Simulation summary

Mg13Mn [C2/m]
functional: r2SCAN
N(EF): 0.40 per eV per atom

TlRhSe2 [R-3m]
functional: PBEsol+DMFT
long-time d-shell moment in the paramagnet (maximum over sites): 0.068 μB
largest instantaneous d-electron local moment: 1.176 μB
effective mass enhancement: 1.054

La2Zr2O5Se2 [I4/mmm]
functional: HSE06
theoretical band-gap energy: 2.76 eV

HfMo14Nb [Cmmm]
functional: r2SCAN
n(Hf 5d) per atom summed over filled states: 3.1
hafnium 5d band centre (filled states only, Fermi level at zero): -2.29 eV
n(Nb 4d) per atom summed over filled states: 4.1
niobium 4d band centre (filled states only, Fermi level at zero): -2.45 eV
n(Mo 4d) per atom summed over filled states: 5.2
molybdenum 4d band centre (filled states only, Fermi level at zero): -2.71 eV

Ge2PbSi [C2/m]
functional: HSE06
cell volume per atom: 26.0 A^3/atom

MoGe2 [P6222]
functional: PBEsol
E_f: -0.19 eV atom⁻¹

BaLa2O14Te5 [C2/c]
functional: r2SCAN
n(Ba 5p) per atom summed over filled states: 5.9
centroid of the occupied Ba 5p PDOS (E_VBM = 0): -10.64 eV
n(La 5d) per atom summed over filled states: 1.1
centroid of the occupied La 5d PDOS (E_VBM = 0): -3.13 eV
n(La 4f) per atom summed over filled states: 0.2
centroid of the occupied La 4f PDOS (E_VBM = 0): -2.09 eV

Ag3GaMg3Zn2 [P-62m]
functional: r2SCAN
n(Ga 4p) per atom summed over filled states: 3.3
gallium 4p band centre (filled states only, Fermi level at zero): -2.93 eV

Ba2CdSe2F2 [P-4m2]
functional: DD-r2SCANH
theoretical minimum direct band gap: 3.736 eV

non-crystalline Co0.76Sc0.11Si0.13
functional: r2SCAN
remark: a learned potential made the glass
mass density ρm: 7.313 g/cm^3
average coordination number Z: 12.35
mean bond distance: 2.578 Å
E_form: -0.111 eV atom⁻¹

GaInS3 [Cc]
functional: HSE06
theoretical direct gap Eg^dir: 2.41 eV
theoretical electronic band gap Eg with SOC included: 2.41 eV
experiment: GaInS3 (P61): band gap 2.73 eV (imaging spectroscopic ellipsometry)

BCsFeO11P3 [Pnma]
functional: r2SCAN+U
elastic stiffness constant C11: 178 GPa
elastic stiffness constant C12: 49.7 GPa
elastic stiffness constant C13: 70.3 GPa
elastic stiffness constant C22: 191 GPa
elastic stiffness constant C23: 46.5 GPa
elastic stiffness constant C33: 125 GPa

TiIr5 [F-43m]
functional: HSE06
theoretical band-gap energy: 0.00 eV

Ce2I2S [R-3m]
functional: r2SCAN+rVV10
closest Ce–S contact distance: 2.87 Å
closest Ce–I contact distance: 3.23 Å

ordered Cd0.5Zn0.5Se [P-4m2], holes
functional: HSE06 + spin-orbit coupling
Seebeck coefficient α for a doping density of 1e+18/cm³ at 300 K: 432 μV K⁻¹
Seebeck coefficient α for a doping density of 1e+19/cm³ at 300 K: 254 μV K⁻¹
Seebeck coefficient α for a doping density of 1e+20/cm³ at 300 K: 130 μV K⁻¹
Seebeck coefficient α for a doping density of 1e+21/cm³ at 300 K: 41 μV K⁻¹

InGaP2(001)–Lu3Si5 interface
functional: r2SCAN with HSE06 band edges
remark: this method failed a lab check: a barrier's change between two contacts on one III–V crystal; this method failed a lab check: a barrier's change between two nitrides or other such compounds on Si or Ge
Schottky barrier to the conduction band: 0.551 eV
Schottky barrier to the valence band: 1.18 eV